Computed values

r²SCAN run on LaRh3Si2 (space group Imma) (remark: metallic, and in good metals electrons carry most of the heat) finished: κ_e (Wiedemann–Franz, 300 K) = 39 W/(m K), ratio of bulk modulus to shear modulus = 1.88, longitudinal sound velocity = 5.95 km s⁻¹, shear sound velocity = 3.32 km s⁻¹, mean sound velocity v_m = 3.70 km s⁻¹, Debye temperature T_D = 433 K, minimum phonon thermal conductivity = 1.1 W/(m K); vs measured: Debye temperature = 428 K (orthorhombic ErRh3Si2 type, ceramic, calorimetric, low-temperature specific heat)
r2SCAN+rVV10 run on Ag3CdIn4 (space group I4/mmm), (112) surface finished: surface energy = 0.68 J m⁻²
r²SCAN run on ZrAs2O7 (space group C2/c), at 600 kelvin finished: lattice thermal conductivity (k_L) = 2.5 W/(m K), lattice thermal conductivity κ_pure of isotopically pure material = 2.5 W/(m K), lattice thermal conductivity including grain-boundary scattering (100 nm grains) = 2.1 W/(m K), phononic thermal diffusivity = 0.95 mm²/s, ρc_v = 2.60 MJ/(m³ K), heat-capacity-weighted anharmonic phonon linewidth as a percentage of frequency = 4.3
r²SCAN run on HfZrCo2 (space group P4/mmm) finished: average Bader charge of Hf = 1.36 e, average Bader charge of Zr = 1.37 e, average Bader charge of Co = -1.36 e
r2SCAN+U+rVV10 run on NiIrCl5 (space group C2/m) finished: maximum atomic magnetic moment μ_max = 1.65 μ_B, magnetization = 0.00 T, energy of the lowest non-ferromagnetic order relative to the ferromagnetic state = -1 meV per magnetic atom
r²SCAN run on Ti3Mn2Ru (space group P4/mmm) (remark: doubtful) finished: net magnetization = 0.28 Bohr magnetons per atom
r²SCAN run on Sr2MgPd4Sn3 (space group P-4m2) finished: electronic density of states at the Fermi level N(E_F) = 0.52 per eV per atom
r²SCAN run on Ti8Co2Bi (space group C2/m) finished: ρ × λ (worst axis) = 32.8 ×10⁻¹⁶ Ω m²
r²SCAN run on La3Ni2In3 (space group P-62m) finished: Re(ε) at 633 nm = -4.2, imaginary part of the dielectric constant at a wavelength of 633 nm = 18
r²SCAN run on TlCrS2 (space group P21/m) finished: hole effective mass m_h* at 15° from the (100) normal = 1.1 m₀, hole effective mass along [010] = 1.6 m₀, valence-band hole effective mass at an angle of 15° to c = 4.7 m₀
r²SCAN run on SrIrZnSn2 (space group P4/nmm) finished: lightness (L*) = 80, a* (CIELAB colour) = 0.00, b* coordinate in CIELAB colour space = 10, colour coordinate C* (CIELAB) = 10
r2SCAN+rVV10 shifted to the HSE06 gap run on Sr3Te2S (space group I4/mmm) finished: calculated optical absorption onset relative to E_g = 0.52 eV, lowest photon energy with direct absorption coefficient α_dir ≥ 10 μm⁻¹ = 3.45 eV, α at 589 nm (direct transitions only) = 0.00 per μm, maximum theoretical PV efficiency for a 0.5-micrometer-thick absorber (direct absorption only) = 5.1 %